DFT results

tetragonal In₂BP₃ [I4̄m2] | DFT (PBEsol) | heat of formation 0.06 eV atom⁻¹
monoclinic ordered W₀.₅Mo₀.₅O₃ [P2₁], biaxial ε_∥ = +0.8%, (001) plane | DFT (PBEsol) (remark: without LO-TO splitting) | ω_max(Γ) 1012 cm-1
hexagonal Cs₂KBi [P6₃/mmc] | evGW0 | calculated band gap 0.82 eV
rhombohedral WPo₃O₉ [R3̄] | r²SCAN+rVV10 | net spin moment 0.00 Bohr magnetons per atom
tetragonal LiInTa₂N₄ [I4̄m2] | PET-MAD-S 1.6 (machine-learned potential) | isotropic shear modulus μ (Hill approximation) 131.7 GPa | E_VRH 334.3 GPa | elastic stiffness c11 496.1 GPa | elastic stiffness c12 207.8 GPa | elastic stiffness c13 104.0 GPa | elastic stiffness c33 387.1 GPa
SiO2: α-quartz with 2 C and 1 N added, and 2 O removed, in charge state +1, structure d764ed | PBEsol | relative energy (starting structure = 0) -6.18 eV
monoclinic K₂NaBP₂ [C2/m] | r²SCAN+rVV10 | volume 26.6 Å^3/atom; vs experiment: volume = 27.16 Å³/atom (diffraction)
tetragonal KInTe₂ [I4̄2d] | DFT (PBE) | volume 42.7 Å^3/atom; vs experiment: KInTe2 (I4/mcm): volume = 33.53 Å³/atom (diffraction)
monoclinic CrB₂O₄F₂ [Cm] | r²SCAN+rVV10 | volume 8.4 Å^3/atom
B1 MgS, under uniaxial strain of +3% in the [001] direction, other dimensions fixed | DFT (PBEsol) | average nearest-neighbor distance ⟨d_NN⟩ 2.590 Å | minimum first-shell distance around S 2.590 Å | maximum distance from S to its first-shell neighbors 2.668 Å
TiNi2Al [Fm-3m] | optB88-vdW | DOS near E_F (about ±0.2 eV) 0.880 states/eV per atom | ⟨v_F⟩ 3.047 10⁵ m/s
calcite-type NaNO₃ | DFT (PBEsol) | calculated lowest direct bandgap 3.281 eV
tetragonal Li₂SrGeO₄ [I4̄2m] | G0W0@r²SCAN (with r²SCAN's spin-orbit coupling added) | calculated G0W0+SOC direct band gap 7.24 eV | calculated offset of the smallest direct gap above the band gap in G0W0 with SOC 0.08 eV
CuAu-ordered Ga₀.₅Al₀.₅As [P4̄m2], under uniaxial strain of -2.4% in the [001] direction | DFT (r2SCAN) | calculated lowest direct bandgap 1.482 eV
Ca2CdIn [Fm-3m] | r²SCAN, for the best-conducting or the mean polarisation | lowest plasmon energy (best-conducting or mean polarization) 10.19 eV
fcc Ag | PET-OMAD-S (machine-learned potential) | isotropic shear modulus μ (Hill approximation) 40.63 GPa | E_VRH 108.8 GPa | elastic stiffness c11 148.2 GPa | elastic stiffness c12 94.62 GPa | elastic stiffness c44 53.72 GPa | VRH Poisson's ratio 0.339; vs experiment: shear modulus = 28 GPa (single crystal), Young's modulus = 82.7 GPa (fcc), C11 = 124 GPa (fcc, 298 K), C12 = 89.4 GPa (single crystal), C44 = 46 GPa (cubic, single crystal, 298 K), Poisson's ratio = 0.38 (fcc)
hexagonal LiNi₃B₂ [P6₂22] | DFT (r2SCAN) | net spin moment 0.00 Bohr magnetons per atom
tetragonal MnBeGe [P4/nmm] | DFT (r2SCAN) | net spin moment 0.00 Bohr magnetons per atom
CdZnSe2 [P-4m2] | DFT-LDA | volume 24.2 Å^3/atom
rhombohedral CdSnI₄ [R3̄m] | optB86b-vdW | heat of formation -0.54 eV atom⁻¹
monoclinic Li₂Ge₂Se₅ [C2] | DFT (r2SCAN) | heat of formation -0.68 eV atom⁻¹
GaAl3P2As2 [P-4m2] | DFT (PBEsol) | heat of formation -0.45 eV atom⁻¹
cubic BeTe [F4̄3m] | GW (G0W0@PBEsol) | calculated band gap 2.69 eV; vs experiment: band gap = 2.8 eV
monoclinic NiMn₂Cl₆ [P2/m] | r²SCAN+U+rVV10 | density 3.33 g/cm³ | energy above the convex hull of competing phases 30 meV atom⁻¹